formula	space group	case	functional	remark	result	experiment
Sc2BiTe	#187	-	r2SCAN+rVV10	-	bulk modulus 67 GPa	-
Sr4PBiS	#107	at 1 GPa	PBEsol	-	electron effective mass 0.09 m_e	-
2H-niobium(IV) selenide	#194	-	r2SCAN+rVV10	-	exfoliation energy 22.6 meV/Å²; exfoliation energy without the dispersion term 4.58 meV/Å²	-
ScAg4Zn5	#123	-	r2SCAN	-	mean Bader basin volume (Sc) 12.4 Å³; mean Bader basin volume (Ag) 18.0 Å³; mean Bader basin volume (Zn) 15.2 Å³	-
ScMg2Au8	C2/m	-	r2SCAN	-	mean interband ε2 from 800 to 2500 nm 46	-
C2N2Se	#61	-	r2SCAN0	-	calculated smallest direct gap 5.665 eV	-
CaMnSb2(100) slab	#129	CaMnSb2 termination above CaMnSb2	r2SCAN+rVV10	-	tensile surface stress averaged over directions 0.2 N/m	-
Y4Pd3Ge	#25	-	r2SCAN	-	bulk modulus 88 GPa	-
Sr2H4SeS3	Cm	-3% uniaxial strain along [001]	HSE06+D3(BJ)	-	lowest optical phonon at the zone centre (negative if imaginary) 27.42 cm⁻¹	-
LaHfSbO6	P312	-0.5% biaxial strain in the (11-20) plane	PBEsol	-	median energy of the optical transitions 8.481 eV; energy relative to the unstrained cell 0.505 meV/atom; mean in-plane stress, positive in tension -0.950 GPa	-
CuBe2GaTe4	I-4	temperature: 300	r2SCAN+rVV10	-	lattice thermal conductivity along c at 300 K by the Boltzmann equation in r2SCAN 17.61 W/(m K)	-
Hf3Pb	#139	-	r2SCAN	-	volume 22 Å³/atom	-
Mn2FeNi	#25	at 4 GPa	r2SCAN	-	volume 10 Å³/atom	-
Pb3CdTe4	#166	-	AM05	-	calculated smallest direct gap 0.770 eV	-
Li3Cr3TiO8	#166	-	r2SCAN+SOC	-	orbital moments (spins along [0.50 1 0.02], Cr) -0.023 μB	-
Ca10Ge16B6O51	#32	-	r2SCAN+rVV10	-	lattice constant a 15.069 Å; lattice constant b 26.290 Å; lattice constant c 4.706 Å	-
a-B0.9Y0.1O0.91N0.39–gallium nitride interface	-	-	r2SCAN with hybrid band edges	a learned potential made the glass	hole barrier 0.292 eV	-
Cs3K2AuAs2	#166	-	r2SCAN	-	volume 37 Å³/atom	-
CrFeAl2	#225	-	r2SCAN	-	states at the Fermi level 0.44 per eV per atom	-
K3Sm2DyS6	C2/m	-	r2SCAN+rVV10	4f levels left out	energy above hull 1 meV/atom; density 4.08 g/cm³	-
ordered Cd0.75Zn0.25Te	#215	-	r2SCAN+rVV10	-	mean on site force constant (Cd) 79 N/m; mean on site force constant (Zn) 77 N/m; mean on site force constant (Te) 110 N/m	-
Sc3Pd2Al4	#174	-	HSE06	-	calculated band gap 0.0 eV	-
Dy3GaO6	#36	-	r2SCAN	-	density 8.23 g/cm³; energy above competing phases -3 meV/atom	-
TiAl3-type Pd3In	I4/mmm	(112) surface, ending in Pd3In over Pd3In	r2SCAN	-	work function 4.8 eV	-
ScPdSn	#190	-	r2SCAN	-	density 7.70 g/cm³; energy above competing phases -37 meV/atom; cohesive energy 4.68 eV/atom; states at Fermi level 0.33 per eV per atom	-
Sn3Si2C3	#42	-	HSE06	-	formation energy 0.7 eV/atom	-
LiY4AgO8	#65	-	r2SCAN	-	distance to the next valence band 0.00 eV	-
NH4CuPO4·H2O	#31	-	r2SCAN+rVV10	-	volume 8 Å³/atom	volume 8.38 Å³/atom (diffraction)
NaCuCdF6	P-31c	-	r2SCAN	-	volume 13 Å³/atom	-
ordered MgHf0.5Zr0.5	#99	-	r2SCAN	-	elastic constant (C11) 153 GPa; elastic constant (C12) 3.3 GPa; elastic constant (C13) 37.0 GPa; elastic constant (C33) 90.0 GPa; elastic constant (C44) 55.1 GPa; elastic constant (C66) 6.6 GPa	-
bismuth diselenide	#12	-	HSE06+SOC	-	undoped conductivity over relaxation time (third, 300 K) 7.4e-05 ×10¹⁸ per Ω m s; undoped conductivity over relaxation time (third, 600 K) 0.025 ×10¹⁸ per Ω m s; undoped conductivity over relaxation time (third, 900 K) 0.25 ×10¹⁸ per Ω m s	-
SiS2F12	#148	-	HSE06+D3	-	calculated least direct gap 7.55 eV; density 2.38 g/cm³; energy above competing phases 42 meV/atom	-